Computed values

1. B2 RhAl, biaxially strained by -1.5% in the (001) plane: PBEsol+DMFT electronic specific heat coefficient 1.880 mJ/(mol K²)
2. RuCo₃Ni (space group R3m): PBEsol+DMFT electronic specific heat coefficient 55.30 mJ/(mol K²)
3. NbVSe₄ (space group R3m), superlattice period 1 + 1: PBEsol+DMFT electronic specific heat coefficient 18.300 mJ/(mol K²)
4. FeS (space group P6₃/mmc): PBEsol+DMFT electronic specific heat coefficient 8.168 mJ/(mol K²); vs measured: FeS (P4/nmm): Sommerfeld coefficient 3.8 mJ/(mol K²) (from 0.4 to 15 K, from the heat capacity, on crystals)
5. LaRhAs (space group I41md), -2.25% biaxial strain in the (001) plane: PBEsol+DMFT electronic specific heat coefficient 3.852 mJ/(mol K²)
6. TiMoC₂ (space group R3m): PBEsol+DMFT electronic specific heat coefficient 0.508 mJ/(mol K²)
7. CoAgCu₄ (space group Amm2), superlattice period 1 + 1: PBEsol+DMFT electronic specific heat coefficient 25.434 mJ/(mol K²)
8. V₃Fe₄ (space group I4/mmm), biaxially strained by +2% in the (001) plane: PBEsol+DMFT electronic specific heat coefficient 119.70 mJ/(mol K²)
9. MnFe₃Al₂B₄ (space group Cm): PBEsol+DMFT electronic specific heat coefficient 64.26 mJ/(mol K²)
10. Mn₂Ga₃ (space group P3̄m1), biaxially strained by -2.4% in the (0001) plane: PBEsol+DMFT electronic specific heat coefficient 91.50 mJ/(mol K²)
11. WVTe4 (space group P-6m2): PBEsol+DMFT electronic specific heat coefficient 19.128 mJ/(mol K²)
12. ZrMo₄Se₁₀ (space group P3̄m1): PBEsol+DMFT electronic specific heat coefficient 14.78 mJ/(mol K²)
13. ScTi2N2 (space group Immm), (010) surface, 6.2 Å film: PBEsol+DMFT electronic specific heat coefficient 9.075 mJ/(mol K²)
14. Ni₃Cu (space group Imm2): PBEsol+DMFT electronic specific heat coefficient 63.64 mJ/(mol K²)
15. VS₃ (space group P1̄): PBEsol+DMFT electronic specific heat coefficient 15.636 mJ/(mol K²)
16. TiIr2Ga (space group Fm-3m): PBEsol+DMFT electronic specific heat coefficient 16.804 mJ/(mol K²)